Computed values

YCa2SbO6 [R3, No. 146] by r2SCAN -> electronic permittivity 3.64, ionic permittivity 10.0, refractive index 1.91, birefringence 0.026, reflectance below the gap 0.098, electronic polarisability 15.0 Å³ per formula unit
CaBa2B2S6 [C2/m, No. 12] by r2SCAN -> electronic permittivity 4.52, ionic permittivity 7.21, refractive index 2.13, birefringence 0.291, reflectance below the gap 0.130, electronic polarisability 34.3 Å³ per formula unit
IrVGe [F-43m, No. 216] by r2SCAN -> electronic permittivity 25.4, ionic permittivity 13.5, refractive index 5.04, birefringence 0.000, reflectance below the gap 0.447, electronic polarisability 10.4 Å³ per formula unit
Mg2GeS4 [Pnma, No. 62] by r2SCAN -> electronic permittivity 4.92, ionic permittivity 4.41, refractive index 2.22, birefringence 0.144, reflectance below the gap 0.143, electronic polarisability 19.5 Å³ per formula unit
Ga3Ca3SbSi2O14 [P321, No. 150] by r2SCAN -> electronic permittivity 3.14, refractive index 1.77, birefringence 0.028, reflectance below the gap 0.078, electronic polarisability 28.2 Å³ per formula unit, highest polar longitudinal frequency 1037 cm-1
BaSrAg2Te2F2 [P4mm] by r2SCAN -> electronic permittivity 5.68, ionic permittivity 7.73, refractive index 2.38, birefringence 0.296, reflectance below the gap 0.167, electronic polarisability 27.9 Å³ per formula unit
ZrCaTeO6 [P-31c, No. 163] by HSE06 -> electronic permittivity 3.39, refractive index 1.84, birefringence 0.225, reflectance below the gap 0.088, electronic polarisability 13.0 Å³ per formula unit
SrMnIrO6 [P312] by r2SCAN+U and HSE06 -> electronic permittivity 5.89, ionic permittivity 9.06, refractive index 2.43, birefringence 0.766, reflectance below the gap 0.173, electronic polarisability 17.7 Å³ per formula unit
Nb4Sr5O15 [P-3m1, No. 164] by HSE06 -> electronic permittivity 4.25, refractive index 2.06, birefringence 0.109, reflectance below the gap 0.120, electronic polarisability 39.7 Å³ per formula unit
BaAs2O6 [C2/c, No. 15] by HSE06 -> electronic permittivity 3.06, refractive index 1.75, birefringence 0.129, reflectance below the gap 0.074, electronic polarisability 12.5 Å³ per formula unit
calcium zinc arsenate hydroxide [P212121, No. 19] by r2SCAN -> electronic permittivity 3.25, ionic permittivity 7.41, refractive index 1.80, birefringence 0.030, reflectance below the gap 0.082, electronic polarisability 10.2 Å³ per formula unit [expt.: refractive index 1.763 (austinite, at 589 nm, middle principal value)]
AlCdGd3S7 [P63, No. 173] by r2SCAN and HSE06 -> electronic permittivity 6.27, ionic permittivity 10.4, refractive index 2.50, birefringence 0.024, reflectance below the gap 0.184, electronic polarisability 39.7 Å³ per formula unit
tungsten diselenide [P-6m2, No. 187] by HSE06 -> electronic permittivity 9.92, refractive index 3.15, birefringence 1.492, reflectance below the gap 0.268, electronic polarisability 12.1 Å³ per formula unit [expt.: WSe2 (P63/mmc): refractive index 4.5 (at 589 nm, only one index listed); WSe2 (layered, uniaxial, P63/mmc): size of the birefringence 1.34 (at 1550 nm, optically negative, spectroscopic ellipsometry)]
cesium nickel chloride [P63/mmc, No. 194] by r2SCAN+U+rVV10 and HSE06 -> electronic permittivity 3.04, ionic permittivity 3.03, refractive index 1.74, birefringence 0.082, reflectance below the gap 0.073, electronic polarisability 12.5 Å³ per formula unit [expt.: refractive index 1.711 (at 589 nm, in the basal plane, grain immersion in white light)]
BaLa2Te5O14 [C2/c, No. 15] by HSE06 -> electronic permittivity 3.84, refractive index 1.96, birefringence 0.113, reflectance below the gap 0.105, electronic polarisability 42.6 Å³ per formula unit
HfCu4S4 [I-42m, No. 121] by HSE06 -> electronic permittivity 6.53, refractive index 2.56, birefringence 0.030, reflectance below the gap 0.191, electronic polarisability 25.3 Å³ per formula unit
AlCoMnTa [F-43m, No. 216] by HSE06 -> electronic permittivity 21.9, refractive index 4.68, birefringence 0.000, reflectance below the gap 0.420, electronic polarisability 10.7 Å³ per formula unit
ZnCd3Te4 [P-43m, No. 215] by HSE06 -> electronic permittivity 7.15, refractive index 2.67, birefringence 0.000, reflectance below the gap 0.208, electronic polarisability 42.2 Å³ per formula unit
NaCuI3O9 [P-1, No. 2] by r2SCAN and HSE06 -> electronic permittivity 3.58, ionic permittivity 5.77, refractive index 1.89, birefringence 0.107, reflectance below the gap 0.095, electronic polarisability 23.0 Å³ per formula unit
Zn3BeS4 [P-43m] by HSE06 -> electronic permittivity 5.10, refractive index 2.26, birefringence 0.000, reflectance below the gap 0.149, electronic polarisability 20.1 Å³ per formula unit
lutetium hafnate [C2/m, No. 12] by HSE06 -> electronic permittivity 3.29, refractive index 1.81, birefringence 0.060, reflectance below the gap 0.084, electronic polarisability 17.7 Å³ per formula unit
Ca5SrSe6 [C2/m, No. 12] by r2SCAN and r2SCAN+rVV10 -> electronic permittivity 5.05, ionic permittivity 5.79, refractive index 2.25, birefringence 0.000, reflectance below the gap 0.147, electronic polarisability 43.7 Å³ per formula unit
IrNiAgF6 [P-31c, No. 163] by r2SCAN+U and HSE06 -> electronic permittivity 2.57, ionic permittivity 2.26, refractive index 1.60, birefringence 0.079, reflectance below the gap 0.053, electronic polarisability 10.4 Å³ per formula unit
Sr3Y(BO3)3 [R-3] by HSE06 -> electronic permittivity 2.92, refractive index 1.71, birefringence 0.028, reflectance below the gap 0.069, electronic polarisability 19.3 Å³ per formula unit